DFT results

HSE run on RaAgF4 in I4/mcm finished: computed smallest direct gap = 3.14 eV, computed electronic band gap Eg with SOC included = 2.96 eV
r2SCAN+rVV10 run on K3AcNp2Te6 in C2/m, no. 12 finished: computed smallest direct gap = 1.24 eV
HSE run on MgMn4Ta4Nb4O24 in P1, no. 1 finished: computed smallest direct gap = 1.61 eV, computed electronic band gap Eg with SOC included = 1.56 eV
HSE run on C9H7NO4 in P21, no. 4 finished: computed smallest direct gap = 3.32 eV, computed electronic band gap Eg with SOC included = 3.30 eV
HSE run on C6H14O5 in P21, no. 4 finished: computed smallest direct gap = 7.24 eV, computed electronic band gap Eg with SOC included = 7.17 eV
HSE run on scandium sesquitelluride in P-1, no. 2 finished: computed smallest direct gap = 1.32 eV, computed electronic band gap Eg with SOC included = 0.42 eV, computed Eg^dir (with SOC) = 0.98 eV
G₀W₀@r2SCAN run on t-tellurium, on the r2SCAN+rVV10 structure finished: computed smallest direct gap = 0.59 eV; vs expt.: band gap 0.33 eV
HSE run on CsPuVI6 in P312 finished: computed smallest direct gap = 2.56 eV
HSE run on YbBrCl2 in C2/m finished: computed smallest direct gap = 2.97 eV
HSE run on Rb3Y3HfSe8 in R-3m, no. 166 finished: computed smallest direct gap = 2.35 eV, computed electronic band gap Eg with SOC included = 2.18 eV, computed Eg^dir (with SOC) = 2.18 eV
HSE run on Y4N2Te3 in C2/m finished: computed smallest direct gap = 1.12 eV, computed electronic band gap Eg with SOC included = 1.07 eV, computed Eg^dir (with SOC) = 1.08 eV
HSE run on EuCdGeSe4 in Ama2, no. 40, on the r2SCAN+rVV10 structure finished: computed smallest direct gap = 1.57 eV; vs expt.: band gap 2.25 eV (orthorhombic)
HSE run on LiIn4P3TeS in Imm2, no. 44 finished: computed smallest direct gap = 1.17 eV
HSE run on Pb11In6SnTe12I6 in Cm, no. 8 finished: computed smallest direct gap = 0.58 eV
HSE run on SnGe2O4 in P42/mbc, no. 135 finished: computed smallest direct gap = 2.68 eV, computed electronic band gap Eg with SOC included = 2.63 eV, computed Eg^dir (with SOC) = 2.67 eV
r2SCAN+rVV10 run on C20H32CoN6O12 in P-1, no. 2 finished: computed smallest direct gap = 1.41 eV
r2SCAN+rVV10 run on Au2GeTe2 in P21/c, no. 14 finished: computed smallest direct gap = 0.48 eV, computed electronic band gap Eg with SOC included = 0.39 eV
r2SCAN+rVV10 run on C9H14N2O7 in P21, no. 4 finished: computed smallest direct gap = 3.82 eV
HSE run on Ra4SrH10 in R-3m finished: computed smallest direct gap = 2.87 eV, computed electronic band gap Eg with SOC included = 2.06 eV, computed Eg^dir (with SOC) = 2.86 eV
r²SCAN run on Cu4I2BrCl in I-42m, no. 121 finished: computed smallest direct gap = 1.19 eV, computed electronic band gap Eg with SOC included = 1.11 eV
HSE run on LaUZn2Sb2O2 in P4mm, no. 99 finished: computed smallest direct gap = 0.73 eV
HSE run on zirconium nitride fluoride in Pmmn, no. 59 finished: computed smallest direct gap = 3.12 eV
HSE run on BiTa3O9 in P21/m finished: computed smallest direct gap = 4.29 eV, computed electronic band gap Eg with SOC included = 4.04 eV, computed Eg^dir (with SOC) = 4.04 eV
HSE run on lead monosulfide in Pnma, no. 62 finished: computed smallest direct gap = 1.75 eV, computed electronic band gap Eg with SOC included = 1.32 eV, computed Eg^dir (with SOC) = 1.32 eV; vs expt.: PbS (galena, Fm-3m): band gap 0.4 eV; PbS (rocksalt, Fm-3m): smallest direct gap 0.41 eV (300 K)
HSE run on HgScF5 in Immm, no. 71 finished: computed smallest direct gap = 5.75 eV, computed electronic band gap Eg with SOC included = 4.77 eV, computed Eg^dir (with SOC) = 5.57 eV
HSE run on CaCd3Cl8 in R-3m, no. 166 finished: computed smallest direct gap = 5.00 eV, computed electronic band gap Eg with SOC included = 4.98 eV
r2SCAN0 run on thallium selenide iodide in P4/mnc, no. 128 finished: computed smallest direct gap = 2.98 eV; vs expt.: band gap 1.86 eV (tetragonal, direct)
r²SCAN run on Zn4B6O12Se in I-43m finished: computed smallest direct gap = 5.12 eV; vs expt.: band gap 4.42 eV (optical)
DD-RSH-CAM with spin-orbit coupling run on Ba3V2O8 in R-3m, on the r2SCAN structure finished: computed smallest direct gap = 7.38 eV; vs expt.: optical gap 4.0 eV (rhombohedral, fundamental absorption boundary, optical absorption)
HSE run on Ag2PoI4 in I4/m, no. 87 finished: computed smallest direct gap = 2.36 eV, computed electronic band gap Eg with SOC included = 2.33 eV, computed Eg^dir (with SOC) = 2.35 eV
r2SCANh run on B2 caesium auride finished: computed smallest direct gap = 2.22 eV, computed electronic band gap Eg with SOC included = 1.58 eV, volumetric mass density = 6.94 g/cm^3, decomposition energy (negative if stable) = -34 meV per atom; vs expt.: optical gap 2.6 eV (CsCl type, 298 K), density 7.065 g/cm³ (CsCl type)
HSE run on Ba2HIO6 in Cm, no. 8 finished: computed smallest direct gap = 4.24 eV, computed electronic band gap Eg with SOC included = 4.25 eV, computed Eg^dir (with SOC) = 4.25 eV